Computed values

formula; symmetry; case; theory; remark; result; measured
CoAg3Au3In5; P3m1; -; HSE06 hybrid DFT; -; "density of states within about 0.4 eV of the Fermi energy 0.372 states/eV per atom; spin polarisation near the Fermi level -14.65 %; largest local spin magnetic moment μ_spin 2.691 μB"; -
La3Rh2AgIn3; P-62m; -; r2SCAN meta-GGA; -; "Ag–In nearest-neighbor distance 2.87 Å; Rh–In nearest-neighbor distance 2.92 Å; La–Rh nearest-neighbor distance 3.12 Å"; -
manganese phosphorus triselenide (MnPSe3); R-3; -; r2SCAN+rVV10; -; magnetic moment 0.00 μB/atom; -
anatase-type SnO2; I41/amd; -; DFT (PBEsol); -; "lowest zone-centre optic mode frequency (negative when imaginary) 145.9 cm^-1; mean clamped-ion dielectric constant 4.189; long-wavelength index of refraction (isotropic average) 2.047"; "SnO2 (P42/mnm): refractive index = 2 (mean index); SnO2 (rutile, P42/mnm): electronic permittivity = 3.9"
cubic Y2O3; Ia-3; -; HSE06 hybrid DFT; -; "shear modulus of a randomly oriented polycrystal 68.2 GPa; isotropic Young's modulus 177 GPa; isotropic Poisson's ratio 0.301; elastic modulus C11 226 GPa; elastic modulus C12 111 GPa; elastic modulus C13 111 GPa"; shear modulus = 67 GPa, Young's modulus = 179 GPa (cubic, ceramic), Poisson's ratio = 0.3 (polycrystal, 99.99% dense, ultrasonic pulse-echo), C11 = 223.6 GPa (single crystal, 295 K, Brillouin spectroscopy), C12 = 101 GPa (cubic, single crystal, 298 K)
Al2TeSeAt2; P-1; -; DFT-LDA; -; "Hill-averaged shear modulus GH 6.57 GPa; VRH-averaged elastic modulus E 17.06 GPa; Γ-point frequency of the computational cell's topmost phonon branch 393.5 cm^-1; ΔE_mix vs. C2/m AlSeAt and C2/m AlTeAt 3.701 meV/atom; Poisson's ratio (Hill) 0.299"; -
Y6IrSe5; C2/m; -; r2SCAN meta-GGA; -; compression modulus 64 GPa; -
MoNbAl2; P4/mmm; -; DFT (PBEsol); doubtful: the cell is unstable against strain in DFT; "elastic modulus C11 171.1 GPa; elastic modulus C12 235.9 GPa; elastic modulus C13 114.5 GPa; elastic modulus C33 259.4 GPa; elastic modulus C44 105.1 GPa"; -
WOF3; P212121; for T = 600 K; r2SCAN+U; -; "frequency below which phonons contribute 50% of κL in 100 nm grains 48 cm^-1; frequency below which phonons contribute 90% of κL in 100 nm grains 784 cm^-1"; -
Ba4Se3Te; I4/mmm; +0.5% uniaxial strain along [110]; r2SCAN meta-GGA; -; "lowest zone-centre optic mode frequency (negative when imaginary) 48.93 cm^-1; mean clamped-ion dielectric constant 4.903; long-wavelength index of refraction (isotropic average) 2.214"; -
CaMg2(SO4)3; P63/m; -; HSE06 hybrid DFT; -; "high-frequency dielectric constant ε∞ 2.39; real part of the refractive index 1.55; birefringence magnitude 0.007; reflectivity below the band gap 0.046; electronic polarizability αe 16.7 Å³ per formula unit"; -
P-31m Ta2N(10-10) on Pm-3m LaMg(110); -; -; r2SCAN+rVV10; -; "work of separation per unit area 2.90 J m⁻²; shortest film–substrate distance 2.23 Å; ΔΦ (Ta2N relative to LaMg) 0.889 eV"; -
NaSr2LaSe4; P2/m; keeping the NaSr2LaS4 lattice; RS-DDH+SOC; -; theoretical bandgap 2.26 eV; -
MgLa2InN; P4/mmm; neutral vacant Mg site (Va_Mg), relative to the pure elements, supercell of 30 atoms; PET-OMAD-S (machine-learned potential); -; defect formation enthalpy ΔHf 1.07 eV; -
TaSeO5; P1; -; r2SCAN meta-GGA; signs depend on the cell's orientation; "second-harmonic generation coefficient d22 -3.77 pm/V; second-harmonic generation coefficient d11 1.86 pm/V; second-harmonic generation coefficient d13 1.70 pm/V; second-harmonic generation coefficient d31 -1.57 pm/V; second-harmonic generation coefficient d12 1.56 pm/V; second-harmonic generation coefficient d16 1.42 pm/V"; -
La8RuSn2; C2/m; -; r2SCAN meta-GGA; -; "spectral width of the hyperbolic regime 0.00 eV; average imaginary part of the interband relative permittivity (800–2500 nm) 41"; -
CuInBr4; P-42c; -; HSE06 hybrid DFT; -; theoretical bandgap 2.57 eV; -
V3FeCo4; Amm2; -; r2SCAN meta-GGA; -; "Bader partial charge averaged over V sites 0.98 e; Bader partial charge averaged over Fe sites -0.62 e; Bader partial charge averaged over Co sites -0.58 e"; -
Ba3ZnO4; R-3c; -; ensemble Monte Carlo (on r2SCAN's valleys corrected by HSE06); with couplings borrowed from higher states; "peak drift velocity vp of electrons 0.87 10⁷ cm/s; field E at which electron vd reaches 90% of v_max 990 kV/cm; Monte Carlo electron mobility along the field 17 cm²/(V s); average electron energy at 20 kV/cm 0.041 eV; electron ⟨v⟩ over the first 50 nm travelled at F = 20 kV/cm 0.03 10⁷ cm/s; electron vd (20 kV/cm) 0.0323 10⁷ cm/s"; -
Rb2GeF2Cl4; I4/mmm; -; DFT-LDA; -; average electron effective mass 0.65 m_0; -
antiperovskite Nd3InN; Pm-3m; -; r2SCAN meta-GGA; -; compression modulus 81 GPa; -
boron oxide (B2O3); Imm2; (010) slab; r2SCAN meta-GGA; -; surface energy γ 0.47 J m⁻²; B2O3 (phase not stated): mean surface energy = 0.096 J/m² (solid)
Bi3AuO7; C2221; -; r2SCAN meta-GGA; -; V/N 14.5 Å3/atom; -
Pb(PF6)2; P-4m2; -; r2SCAN+rVV10; -; energy separation ΔE to the next valence band 0.24 eV; -